Formula & Space group & Case & Theory & Remark & Result & expt. \\
\hline
YAu2Zn3 & C2/m & - & r²SCAN & - & Fermi-level DOS including spin-orbit effects 0.38 per eV per atom & - \\
AlGa$_{4}$In & C2/m & - & r²SCAN & elastically unstable & elastic constant C$_{46}$ 11.5 GPa & - \\
HfC on GaAs(001) & - & - & r2SCAN with HSE06 band edges & this method failed a lab check: a barrier's change between two contacts on one III–V crystal; this method failed a lab check: a barrier's change between two nitrides or other such compounds on Si or Ge & E$_{c}$ − E$_{F}$ at the interface 0.21 eV; E$_{F}$ − E$_{v}$ at the interface 1.02 eV & - \\
AlLaTe$_{2}$ & P1 & - & PBEsol & - & atomic volume 28.1 Å^3/atom & - \\
chalcopyrite silver indium ditelluride & - & - & r2SCAN+D3 & - & atomic volume 33.5 Å^3/atom & volume 33.02 Å³/atom (diffraction) \\
TaB (010) covered by Zr$_{9}$S$_{2}$ (001) & - & - & r2SCAN+rVV10 & - & work of separation 5.00 J m-2; minimum distance across the interface d$_{min}$ 2.64 Å; work function difference (Zr$_{9}$S$_{2}$ minus TaB) -0.76 eV & - \\
Pd$_{8}$GeSb$_{2}$ & C2/m & - & r²SCAN & - & Sb 5s electron count per atom (filled states) 1.5; DOS-weighted average of E − E$_{F}$ over occupied Sb 5s states -10.37 eV; Sb 5p electron count per atom (filled states) 3.2; DOS-weighted average of E − E$_{F}$ over occupied Sb 5p states -4.53 eV & - \\
(H3O)F & Pnma & - & r2SCAN+rVV10 & - & ΔE$_{f}$ -1.36 eV/atom & - \\
GeBr2 & Cmce & - & r2SCAN+rVV10 & - & magnitude of e²qQ/h at the Br site 4.81 MHz; highest Br NQR frequency 2.70 MHz & - \\
Mg7Bi & P-6m2 & - & r²SCAN & - & Bi 6s electron count per atom (filled states) 1.9; DOS-weighted average of E − E$_{F}$ over occupied Bi 6s states -11.48 eV; Bi 6p electron count per atom (filled states) 4.6; DOS-weighted average of E − E$_{F}$ over occupied Bi 6p states -3.37 eV & - \\
ordered Ba$_{0.5}$Sr$_{0.5}$Ga$_{2}$O$_{4}$ & Imm2 & conduction electrons & r2SCAN+SOC & - & S at carrier concentration 1e+18 cm⁻³ and T = 600 K -457 uV/K; S at carrier concentration 1e+19 cm⁻³ and T = 600 K -263 uV/K; S at carrier concentration 1e+20 cm⁻³ and T = 600 K -100 uV/K & - \\
bismuth disulfide & C2/c & - & HSE06 & - & calculated minimum direct band gap 1.188 eV & - \\
CuNi$_{4}$Ca$_{2}$Ge$_{3}$ & P$\bar{4}$m2 & - & r²SCAN & - & Ca 3d projected DOS at the Fermi level (states/eV per Ca atom) 0.34; Ni 3d projected DOS at the Fermi level (states/eV per Ni atom) 0.69; Cu 3d projected DOS at the Fermi level (states/eV per Cu atom) 0.16; Ge 4s projected DOS at the Fermi level (states/eV per Ge atom) 0.045; Ge 4p projected DOS at the Fermi level (states/eV per Ge atom) 0.55 & - \\
Ir$_{4}$WV$_{3}$ & Pmmm & - & r²SCAN & - & shortest V–Ir bond length 2.67 Å; shortest W–Ir bond length 2.69 Å & - \\
Ba$_{2}$MgB$_{2}$O$_{6}$ & R$\bar{3}$m & Al atom occupying a Mg lattice site (Al$_{Mg}$), defect formation energy minimized over growth conditions & r2SCAN with HSE06 band edges & - & formation energy ΔE$_{f}$ with the Fermi level at the center of the bandgap 0.40 eV & - \\
Cu2Ag3Au2 & Cmmm & - & r²SCAN & - & ΔE$_{f}$ -0.02 eV/atom & - \\
KZnF$_{3}$ (100) covered by Ni$_{3}$Si (100), coincidence cell 2 & - & - & r2SCAN+rVV10 & - & dipole potential step across the interface 0.610 eV & - \\
Sr2Rh4InGe3 & P-4m2 & - & r²SCAN & - & imaginary dielectric function ε$_{2}$ (interband only) at 3 eV 8.3; imaginary dielectric function ε$_{2}$ (interband only) at 5 eV 5.2 & - \\
AgFe$_{4}$Nb & F$\bar{4}$3m & - & r²SCAN & - & average partial charge on niobium by Bader partitioning 1.05 e; average partial charge on iron by Bader partitioning -0.15 e; average partial charge on silver by Bader partitioning -0.44 e & - \\
InAuPd$_{2}$ & Pmma & - & r²SCAN & - & avg. Im ε$_{inter}$ for λ from 800 to 2500 nm 27 & - \\
Li$_{12}$B$_{2}$P$_{6}$O$_{16}$ & P2$_{1}$ & - & r2SCAN+rVV10 & - & atomic volume 10.2 Å^3/atom & - \\
Mn2TeSe3 & P-3m1 & - & r2SCAN+rVV10 & - & absolute value of the spin moment μ$_{S}$ at the Te site (SOC included) 0.21 μB; absolute value of the spin moment μ$_{S}$ at the Se site (SOC included) 0.18 μB; spin contribution to the total magnetic moment with SOC 6.19 μB per formula unit & - \\
SiO$_{2}$ (001) [P4$_{1}$2$_{1}$2]/MgS (100) & - & - & r2SCAN+rVV10 with HSE06 band edges & - & valence band discontinuity ΔE$_{v}$ (positive if higher in SiO$_{2}$) -2.68 eV; conduction band discontinuity ΔE$_{c}$ (positive if higher in SiO$_{2}$) 1.04 eV & - \\
a-Ge$_{0.2}$Te$_{0.38}$Se$_{0.42}$ & - & - & r2SCAN+rVV10 & a learned potential made the glass & density d 4.88 g cm⁻³ & - \\
CoPt4Ni & P4/mmm & (110) surface, 5.7 Å film & HSE06 & doubtful: it includes the strain energy of another functional's geometry & surface energy σ 2.12 J m-2 & - \\
PdTe2 & P-3m1 & - & optB86b-vdW & - & calculated energy gap 0.00 eV & band gap 0 eV (a metal, no gap) \\
MgCaRb$_{2}$F$_{6}$ & Fm$\bar{3}$m & - & AK13 & - & calculated minimum direct band gap 10.07 eV & - \\
NpSe$_{2}$BrCl & P$\bar{1}$ & - & r2SCAN+rVV10 & - & ΔE$_{f}$ -1.47 eV/atom & - \\
Nb4Ni3 & P6/mmm & - & PET-OMat-S (machine-learned potential) & - & G$_{H}$ 87.50 GPa; Hill-averaged Young's modulus 226.3 GPa; second-order elastic constant C$_{11}$ 312.4 GPa; second-order elastic constant C$_{12}$ 140.1 GPa; second-order elastic constant C$_{13}$ 93.77 GPa; second-order elastic constant C$_{33}$ 360.4 GPa & - \\
Zr3Rh4Ge4 & Immm & - & r²SCAN & - & CIE 1976 lightness 78; colour parameter a* -1; b* value 3; chroma (C*$_{ab}$) 3 & - \\
WCaSeO$_{3}$ & P1 & - & HSE06 & - & calculated energy gap 2.27 eV & - \\
V5Al2C3 & R-3m & (0001) surface, ending in V over C & r²SCAN & - & electron work function 4.66 eV & - \\